compound; symmetry; case; theory; V/N [Å³ per atom]; expt.
potassium sodium telluride KNaTe; Pnma; -; r²SCAN+rVV10; 33; volume = 33.78 Å³/atom (diffraction)
ErAcPdSe3; P21/m; -; r²SCAN+rVV10; 25; -
Ba3P2O2S6; P-3m1; -; DFT-PBEsol; 24; -
MnTeCl6; C2/m; -; r²SCAN+U+rVV10; 27; -
NbGeO4; Cmmm; 1/1 superlattice; DFT-r2SCAN; 11; -
C5H12N2S; C2/c; -; r²SCAN+rVV10; 8; volume = 8.94 Å³/atom (100 K, diffraction)
RbMo(SO4)2; P-3; -; r²SCAN+U; 15; -
CrAt2; C2/m; -; r²SCAN+rVV10; 36; -